{"formula": "TlCdTeBr", "sg": "P3m1", "xc": "HSE06", "theoretical energy band gap [eV]": 2.25}
{"formula": "Pb3Zn2Se5 (lead zinc selenide)", "sg": "R3m, No. 160", "xc": "HSE06", "theoretical energy band gap [eV]": 1.32}
{"formula": "SmHoY2N4 (samarium holmium yttrium nitride)", "sg": "P2/m, No. 10", "xc": "HSE06", "remark": "4f levels left out", "theoretical energy band gap [eV]": 0.91}
{"formula": "CsPb(HF2)3", "sg": "R-3, No. 148", "xc": "HSE06", "theoretical energy band gap [eV]": 6.70}
{"formula": "TiIrGe (titanium iridium germanide)", "sg": "P-6m2, No. 187", "case": "uniaxially strained by -1.5% along [0001]", "xc": "v2-sregTM", "theoretical energy band gap [eV]": 0.00, "experimental value": "unstrained TiIrGe (Pnma): band gap 0 eV (a metal, no gap)"}
{"formula": "BSeF", "sg": "Amm2, No. 38", "xc": "GGA-PBEsol", "theoretical energy band gap [eV]": 2.15}
{"formula": "cubic NiP2", "sg": "Pa-3", "xc": "r²SCAN", "theoretical energy band gap [eV]": 0.00, "experimental value": "NiP2 (C2/c): optical gap 0.73 eV (298 K)"}
{"formula": "intermetallic Mn2PtPd", "sg": "P4/mmm, No. 123", "xc": "GGA-PBEsol", "remark": "not the ground state", "theoretical energy band gap [eV]": 0.00}
{"formula": "Rb5PSe4F2", "sg": "Amm2, No. 38", "xc": "HSE06", "theoretical energy band gap [eV]": 2.71}
{"formula": "intermetallic HfZn3Ga3", "sg": "R-3m, No. 166", "case": "(0001) biaxial strain, ε = -1.5%", "xc": "PBEsol+SOC", "theoretical energy band gap [eV]": 0.00}
{"formula": "Ga6As (gallium arsenide)", "sg": "R-3m, No. 166", "xc": "r²SCAN", "theoretical energy band gap [eV]": 0.00}
{"formula": "Sb4(P2Se6)3", "sg": "P21/c, No. 14", "xc": "HSE06", "theoretical energy band gap [eV]": 2.07}
{"formula": "ordered GeSe0.5Te0.5", "sg": "I-42d, No. 122", "xc": "GGA-PBEsol", "theoretical energy band gap [eV]": 0.00}
{"formula": "CsMgI3", "sg": "P63/mmc", "xc": "GLLB-SC", "theoretical energy band gap [eV]": 5.79, "experimental value": "band gap 4.8 eV (CsNiCl3 type, approximate value)"}
{"formula": "Hf2Zn2In", "sg": "Cmmm", "xc": "r²SCAN", "theoretical energy band gap [eV]": 0.00}
{"formula": "Na2CdSiO4", "sg": "I-42m, No. 121", "xc": "G0W0 with spin-orbit coupling", "theoretical energy band gap [eV]": 4.80}
{"formula": "Li2BaHfS4", "sg": "I-42m", "xc": "r²SCAN", "theoretical energy band gap [eV]": 3.31}
{"formula": "GdI2 (gadolinium iodide)", "sg": "P63/mmc, No. 194", "xc": "HSE06", "theoretical energy band gap [eV]": 1.03}
{"formula": "Ca2Hf2S3O3", "sg": "Fmm2, No. 42", "case": "cell parameters taken from Ca2Ti2S3O3", "xc": "GW (G₀W₀@r²SCAN)", "theoretical energy band gap [eV]": 3.47}
{"formula": "intermetallic TaNbPt", "sg": "Fmmm, No. 69", "case": "cell parameters taken from TaNbCo", "xc": "HSE06", "theoretical energy band gap [eV]": 0.00}
{"formula": "PbInO(AsO4)", "sg": "C2/c, No. 15", "xc": "HSE06", "theoretical energy band gap [eV]": 4.73}
{"formula": "monoclinic B2S3", "sg": "P21/c", "xc": "HSE06+D3", "theoretical energy band gap [eV]": 2.75, "experimental value": "B2S3 (phase not stated): band gap 3.7 eV"}
{"formula": "Sr2CdPbS4", "sg": "P2/m", "xc": "WC", "theoretical energy band gap [eV]": 1.30}
{"formula": "Sr4GeI4", "sg": "C2/m, No. 12", "xc": "HSE06", "theoretical energy band gap [eV]": 0.94}